First-principles data

r²SCAN+rVV10 with HSE06 band edges predicts that a Li_{Hg} center in HgCd2Te3 (mercury cadmium telluride) in Cmc2_1 has a transition level ε(0/-) measured from the VBM of 0.04 eV and a transition level ε(0/-) measured down from the CBM of 1.02 eV.

r²SCAN+U predicts that Ba2VF8 (barium vanadium fluoride) in C2/m has a magnetic polarization J of 0.069 T.

r2SCAN predicts that Np-237 Moessbauer spectrometry of K4NpPu3O8 (potassium neptunium plutonium oxide) in R-3m has a Np Mössbauer isomer shift with respect to NpAl2 of 21 mm/s.

r2SCAN predicts that Mg2Au3 intermetallic in I4/mmm has a K_0 of 102 GPa.

r2SCAN predicts that Ca2MgZn intermetallic in Fm-3m has a volume of 27.5 Å3/atom.

r2SCAN gives SrZrTeO6 in P-31c (temp. 600 K) an upper cut-off frequency enclosing 50% of the integrated spectral thermal conductivity κ(ω) for 100 nm grains of 65 cm^-1 and an upper cut-off frequency enclosing 90% of the integrated spectral thermal conductivity κ(ω) for 100 nm grains of 257 cm^-1.

HSE06 gives NaNbS2 (sodium niobium sulfide) in P-6m2 (-3% biaxial strain parallel to (0001)) a volume of 16.9 Å3/atom. In the lab, unstrained NaNbS2 (P63/mmc) shows a volume of 17.81 Å³/atom (diffraction).

r2SCAN gives V2Nb3MoC4 (vanadium niobium molybdenum carbide) in P3m1 a net magnetization of 0.00 Bohr magnetons per atom.

r2SCAN gives AgAlS2 (silver aluminum sulfide) in P6_3/mmc a crystal density of 4.202 g cm⁻³, an average nearest-neighbor distance of 2.372 Å, a unit-cell parameter a of 3.529 Å, a cell length c of 14.57 Å and an avg. NN distance at the S site (4 neighbors) of 2.396 Å. Experiment gives AgAlS2 (chalcopyrite, I-42d) a density of 3.94 g/cm³.

r2SCAN gives K3PdH5 (potassium palladium hydride) in P4/mbm a ΔH_f of -0.34 eV per atom.

HSE06 predicts that ThP2S6 in P4_2/m has a volume of 27.4 Å3/atom.

PBEsol predicts that a Sn_{Au}^{0} center (12-fold site) in Au7GaSn2Sb2 (gold gallium tin antimonide) in I4/mmm (24-atom host supercell) has a mean density of states in a window of roughly ±0.4 eV centred on E_F of 0.468 states/eV per atom.

r2SCAN gives AgMg2AlS4 (silver magnesium aluminum sulfide) in I-42m a calculated lowest direct bandgap of 3.19 eV.

HSE06 + SOC gives mobile electrons in Ba(SCN)Cl in P2_1/m a 600 K Seebeck coefficient when doped to 1e+18 carriers per cubic centimeter of -702 uV/K, a 600 K Seebeck coefficient when doped to 1e+19 carriers per cubic centimeter of -503 uV/K, a 600 K Seebeck coefficient when doped to 1e+20 carriers per cubic centimeter of -308 uV/K and a 600 K Seebeck coefficient when doped to 1e+21 carriers per cubic centimeter of -129 uV/K.

PBEsol gives Y2Si2S7 in C2/m a minimum optical phonon frequency ω_min at the Γ point (imaginary modes negative) of -157.3 cm^-1, an average high-frequency dielectric constant of 6.360 and a n_∞ (orientational average) of 2.522.

r2SCAN predicts that La3Rh2In3Ge (lanthanum rhodium indium germanide) in P-62m has a germanium 4p density of states at the Fermi energy per eV per germanium atom of 0.10.

r2SCAN predicts that the (01-12) surface of Ni31Si12 (nickel silicide) in P321 (ISPIN = 1) has a surface energy σ of 2.23 J/m².

r2SCAN predicts that Pr6Fe13Hg intermetallic in I4/mcm has a praseodymium 5d density of states at the Fermi energy per eV per praseodymium atom of 0.93, an iron 3d density of states at the Fermi energy per eV per iron atom of 0.52 and a mercury 5d density of states at the Fermi energy per eV per mercury atom of 0.019.

r2SCAN gives Y3Ag3Ge2Si in P-62m a C_abs/V of a small sphere in water (400–700 nm) of 11 μm²/μm³ and a C_abs/V of a small sphere in water (700–1350 nm) of 3.9 μm²/μm³.

r²SCAN+rVV10 gives Cd2Sn2S3Te in Amm2 (on the lattice of Pb2Sn2S3Te) a minimum optical phonon frequency ω_min at the Γ point (imaginary modes negative) of -79.58 cm^-1.

HSE06+D3 predicts that Sb2SiSe5 in P-1 has a calculated lowest direct bandgap of 1.73 eV and a crystal density of 5.45 g cm⁻³.

rev-vdW-DF2 predicts that a Pt_{Pd} center in Cs2PbPdCl6 (cesium lead palladium chloride) in Fm-3m (1 of 4 replaced) (remark: doubtful: it includes the strain energy of another functional's geometry) has a substitution energy of 0.82 eV.

r2SCAN predicts that SrCaLa2Co in P4/mmm has an ε_2^inter(3 eV) of 8.4 and an ε_2^inter(5 eV) of 1.9.

PET-OMAD-S+D3(BJ) (machine-learned potential) gives Ga2TeSe in P-6m2 (under uniaxial strain of -2.4% in the [11-20] direction) an E_strained − E_unstrained of 3.582 meV per atom and an applied uniaxial stress (σ > 0 for tension) of -1.930 GPa.

r2SCAN gives Na4PbSi2S6 in C2 a ΔE_hull of 0.0 meV per atom, a cohesive energy of 3.77 eV per atom, a crystal density of 3.15 g cm⁻³ and a formation energy E_f calculated with spin–orbit coupling (SOC) of -1.118 eV per atom.

r²SCAN+U predicts that GdMnTeO6 in C2/c has a magnitude of the Gd spin magnetic moment with spin-orbit coupling of 6.84 μ_B, a magnitude of the Mn spin magnetic moment with spin-orbit coupling of 3.36 μ_B and a total spin moment (SOC included) of 10.97 μB per formula unit.

r2SCAN predicts that Ba8Au2In3 in Cmmm has a volume of 41.6 Å3/atom.

r2SCAN gives LaPaN2Te in I4mm (at 600 K) a κ_lat of 3.8 W/mK, an isotopically pure lattice thermal conductivity of 3.8 W/mK, a κ_ph with boundary scattering for 100 nm grains of 3.3 W/mK, a thermal diffusivity of the lattice of 2.0 mm²/s, a ρc_v of 1.87 MJ/(m³ K) and a heat-capacity-weighted relative anharmonic linewidth (% of phonon frequency) of 3.0.

r²SCAN with HSE06 band edges gives Na vacancy in Na2UO2(P2O7) in Pna21 (site 4a at 0.03 0.02 0) (remark: further charges may be stable) a transition level ε(0/-) measured from the VBM of 1.54 eV and a transition level ε(0/-) measured down from the CBM of 2.77 eV.

r2SCAN predicts that CuHfZrS4 in Imma has a Drude plasma frequency of 3.25 eV, a root-mean-square Fermi velocity of 4.61 ×10⁵ m/s, a ρ·λ of 22.2 ×10⁻¹⁶ Ω m², a minimum plasma frequency of 3.10 eV, a plasma frequency along the direction where it is highest of 3.44 eV and a resistivity scaling figure of merit ρλ for the best axis of 20.6 ×10⁻¹⁶ Ω m².

r2SCAN predicts that YSc5 intermetallic in R32 has a Drude plasma frequency of 2.51 eV, a root-mean-square Fermi velocity of 2.77 ×10⁵ m/s, a ρ·λ of 23.1 ×10⁻¹⁶ Ω m², a minimum plasma frequency of 2.23 eV, a plasma frequency along the direction where it is highest of 3.00 eV and a resistivity scaling figure of merit ρλ for the best axis of 16.1 ×10⁻¹⁶ Ω m².

r²SCAN + SOC gives SrNb2O4 (strontium niobium oxide) in Pbcm a spin splitting of the valence band of 0.00 meV, a spin-splitting parameter α of the valence band of 0.00 eV Å, a spin splitting Δ_CB of 0.00 meV and a conduction-band spin-splitting coefficient α of 0.00 eV Å.